{"formula": "KBiS2 (R-3m, hexagonal axes, 12 atoms per cell, 293 K, synchrotron powder diffraction)", "source": "measured", "unit cell volume": "326.4 Å³, or 27.20 Å³ per atom"}
{"formula": "Fe (Im-3m, 2 atoms per cell, 300 K, diffraction)", "source": "measured", "unit cell volume": "23.54 Å³, or 11.77 Å³ per atom"}
{"formula": "BaCeO3 (R-3c, hexagonal axes, 30 atoms per cell, diffraction)", "source": "measured", "unit cell volume": "519.5 Å³, or 17.32 Å³ per atom"}
{"formula": "MnH2O2 (P-3m1, Z = 1, 300 K, diffraction)", "source": "measured", "unit cell volume": "40.98 Å³, or 8.20 Å³ per atom"}
{"formula": "Yb8Ge3Sb5 (I4/mmm, Z = 4, 293 K, diffraction)", "source": "measured", "unit cell volume": "1724 Å³, or 26.93 Å³ per atom"}
{"formula": "LaNiO3 (rhombohedral perovskite, R-3c, hexagonal axes, 30 atoms per cell)", "source": "measured", "unit cell volume": "339.1 Å³, or 11.30 Å³ per atom"}
{"formula": "SrTiO3 (cubic perovskite, Pm-3m, 5 atoms per cell, 300 K, X-ray diffraction)", "source": "measured", "unit cell volume": "59.5 Å³, or 11.90 Å³ per atom"}
{"formula": "H7C3N (P21/c, 44 atoms per cell, 220 K, diffraction)", "source": "measured", "unit cell volume": "360.1 Å³, or 8.18 Å³ per atom"}